At the DFT (r2SCAN) level, PbFCl-type SrBrF shows a gap slope with pressure of -63.7 meV/GPa, a calculated gap slope with log volume of 2.56 eV, a calculated least direct gap slope with log volume of 2.56 eV and a hydrostatic bulk modulus of 40.2 GPa. As measured, SrBrF (P4/nmm) has a bulk modulus of 51 GPa.